r2SCAN gives the (130) surface of cobalt titanium nitride (CoTi6N4) (Cmcm, orthorhombic) a work function of 3.60 eV.
r2SCAN predicts that calcium palladium phosphide (CaPd2P2) (I4/mmm, tetragonal) has a resistivity times mean free path along worst axis of 16.2 ×10⁻¹⁶ Ω m².
Experimentally, TlI (Cmcm) has a formation enthalpy of -29.6 kcal/mol (single crystal, 298 K). LAK predicts that cubic TlI has an energy of formation of -0.81 eV per atom.
r2SCAN predicts that Y4Ga2O9 (Pbcn) has a hole mass (along c) of 1.9 m_e, a hole mass (along b) of 7.9 m_e and a hole mass (along a) of 17 m_e.
r2SCAN gives Tm5Ir2 (C2/c) a plasma frequency of 1.91 eV, a rms Fermi velocity of 2.07 ×10⁵ m/s, a resistivity times mean free path of 30.9 ×10⁻¹⁶ Ω m², a lowest plasma frequency of 1.61 eV, a highest plasma frequency of 2.21 eV and a resistivity times mean free path along best axis of 24.7 ×10⁻¹⁶ Ω m².
r2SCAN-L gives Sr2IrO3 (Immm) (on the lattice of Ba2IrO3) a density of states within about 0.2 eV of the Fermi level of 0.297 states/eV per atom.
r2SCAN predicts that calcium titanium nitride (Ca5Ti2N6) (P-1, triclinic) has an electrons per atom (filled shells, Ti 3d) of 2.3, a band centre from the valence band top (filled shells, Ti 3d) of -1.93 eV, an electrons per atom (filled shells, N 2p) of 4.5 and a band centre from the valence band top (filled shells, N 2p) of -1.47 eV.
HSE06 predicts that Cu on Mg's site in MgSeO4 (Pnma) has a transition level above valence band (-2/-3) of 5.49 eV and a transition level below conduction band (-2/-3) of 0.14 eV.
r2SCAN+rVV10 gives Li2SrCaBr6 (R3) a field gradient Vzz (Sr) of 1.96 ×10²¹ V/m², a field gradient's asymmetry (Sr) of 0.00, a quadrupole coupling size (Sr) of 14.5 MHz, a highest NQR line (Sr) of 2.41 MHz, a field gradient Vzz (Ca) of 0.49 ×10²¹ V/m² and a field gradient's asymmetry (Ca) of 0.00.
HSE06 + spin-orbit coupling predicts that Ga2GeS (I-42d, tetragonal) has a undoped Seebeck coefficient (a, 900 K) of -645 μV/K and a undoped Seebeck coefficient (c, 900 K) of -648 μV/K.
In experiments on unstrained CaMn2P2 (P-3m1), the ordered moment is 4.2 μB (single crystal, for Mn, 6 K, single-crystal neutron diffraction). r2SCAN+SOC predicts that calcium manganese phosphide (CaMn2P2) (P-3m1, trigonal) (ε_[0001] = +0.75%, uniaxial) has a density of states within about 0.2 eV of the Fermi level of 0.679 states/eV per atom, a largest spin moment on one atom of 3.037 μB and a largest orbital moment on one atom, in size of 0.005 μB.
r2SCAN+rVV10 predicts that AsI3 (P-31m, trigonal) has a field gradient Vzz (As) of 0.32 ×10²¹ V/m², a field gradient's asymmetry (As) of 0.00, a quadrupole coupling size (As) of 2.44 MHz, a highest NQR line (As) of 1.22 MHz, a field gradient Vzz (I) of -52.9 ×10²¹ V/m² and a field gradient's asymmetry (I) of 0.06.